Computed values

compound; space group; theory; remark; ratio of bulk modulus to shear modulus; longitudinal wave speed c_L [km/s]; transverse wave speed c_T [km/s]; mean sound speed [km/s]; Debye temperature [K]; lower limit of lattice thermal conductivity [W/(m K)]; measured
cubic Rb2NiCl6; Fm-3m; r²SCAN+U+rVV10; -; 1.82; 3.24; 1.82; 2.03; 207; 0.45; -
monoclinic La5YBi6; C2/m; r²SCAN+rVV10; metallic, and in good metals electrons carry most of the heat; 1.73; 3.47; 1.98; 2.20; 199; 0.38; -
monoclinic Ti4Ni2In5; P2/m; r2SCAN; metallic, and in good metals electrons carry most of the heat; 1.65; 5.02; 2.91; 3.22; 366; 0.88; -
cubic CrGe; P213; r2SCAN; metallic, and in good metals electrons carry most of the heat; 1.06; 4.89; 3.16; 3.47; 422; 1.0; Debye temperature 480 K (single crystal, calorimetric, T^3 term of the specific heat below 10 K)
hexagonal Y3Mg3PtGe2; P-62m; r2SCAN; metallic, and in good metals electrons carry most of the heat; 1.44; 5.14; 3.09; 3.42; 365; 0.81; -
RhIr2Ga6; P-3m1; r2SCAN; metallic, and in good metals electrons carry most of the heat; 5.54; 4.28; 1.63; 1.85; 215; 0.64; -
orthorhombic ZrNb3; Immm; r2SCAN; metallic, and in good metals electrons carry most of the heat; 4.69; 4.81; 1.96; 2.22; 247; 0.68; Nb0.75Zr0.25 (alloy, bcc, Im-3m): Debye temperature 246 K (calorimetric)
orthorhombic K2SnTe3; Cmce; r²SCAN+rVV10; -; 1.71; 2.72; 1.56; 1.73; 156; 0.30; -
orthorhombic TiNiRhAu; Pmmm; r2SCAN; metallic, and in good metals electrons carry most of the heat; 2.07; 5.39; 2.92; 3.26; 403; 1.1; -
Y2CuZn; Fm-3m; r2SCAN; metallic, and in good metals electrons carry most of the heat; 2.03; 4.42; 2.41; 2.69; 287; 0.66; -
Ca3Ni2Si4; C2/m; r2SCAN; metallic, and in good metals electrons carry most of the heat; 2.09; 5.98; 3.23; 3.61; 403; 0.97; -
CoRuSb4; P2/m; r2SCAN; -; 1.40; 5.09; 3.08; 3.40; 369; 0.83; -
orthorhombic NaOH·H2O; Pbca; r²SCAN+rVV10; -; 2.07; 5.09; 2.76; 3.08; 449; 1.4; -
orthorhombic SrAg2Au; Cmcm; r2SCAN; metallic, and in good metals electrons carry most of the heat; 2.92; 3.21; 1.56; 1.75; 183; 0.43; -
La2Rh4Ga3Al; P-4m2; r2SCAN; metallic, and in good metals electrons carry most of the heat; 3.64; 4.56; 2.04; 2.31; 258; 0.68; -
tetragonal Ti2MnIr2CuAl2; P-4m2; r2SCAN; metallic, and in good metals electrons carry most of the heat; 1.93; 5.98; 3.31; 3.69; 460; 1.2; -
Ho-124 (Ba2HoCu4O8); -; r2SCAN; metallic, and in good metals electrons carry most of the heat; 2.33; 5.24; 2.74; 3.06; 384; 1.1; -
YPd4Cu3; P4/mmm; r2SCAN; metallic, and in good metals electrons carry most of the heat; 3.13; 4.58; 2.17; 2.44; 295; 0.82; -
tetragonal Y2Ru3PtSi4; P-4m2; r2SCAN; metallic, and in good metals electrons carry most of the heat; 1.72; 6.09; 3.48; 3.87; 452; 1.1; -
CrAu5; C2/m; r2SCAN; metallic, and in good metals electrons carry most of the heat; 4.71; 3.33; 1.36; 1.54; 177; 0.50; -
tetragonal Ti2Au; I4/mmm; r2SCAN; metallic, and in good metals electrons carry most of the heat; 2.48; 4.87; 2.49; 2.79; 324; 0.83; -
orthorhombic Y3RhPt2InGe2; Amm2; r2SCAN; metallic, and in good metals electrons carry most of the heat; 2.55; 4.39; 2.22; 2.49; 274; 0.67; -
YLF (LiYF4); -; r2SCAN; -; 2.58; 5.76; 2.91; 3.26; 425; 1.2; -
tetragonal Sc4CoCu3; P4/mmm; r2SCAN; metallic, and in good metals electrons carry most of the heat; 2.05; 5.45; 2.96; 3.30; 385; 0.97; -
La2Rh3PdIn2; P3m1; r2SCAN; metallic, and in good metals electrons carry most of the heat; 2.84; 3.59; 1.76; 1.98; 212; 0.52; -
monoclinic LiUNbO6; P21/c; r2SCAN; -; 1.92; 5.50; 3.05; 3.40; 424; 1.1; -
triclinic C24H16Cu4N30; P-1; r²SCAN+rVV10; -; 2.56; 3.33; 1.69; 1.89; 255; 0.77; -
La2NiPt4Si3; P-4m2; r2SCAN; metallic, and in good metals electrons carry most of the heat; 4.14; 4.28; 1.83; 2.07; 234; 0.64; -
monoclinic Sc4GeTeSe2; P2/m; r2SCAN; metallic, and in good metals electrons carry most of the heat; 1.57; 5.32; 3.12; 3.46; 369; 0.82; -
orthorhombic Sb2O5; Cmmm; r2SCAN; -; 2.24; 7.32; 3.87; 4.33; 541; 1.5; -
Sc2Ir5GeB2; P4/mbm; r2SCAN; metallic, and in good metals electrons carry most of the heat; 2.03; 5.43; 2.96; 3.30; 414; 1.1; -
triclinic C18H32CuN2O8P2; P-1; r²SCAN+rVV10; -; 2.11; 4.61; 2.48; 2.77; 402; 1.3; -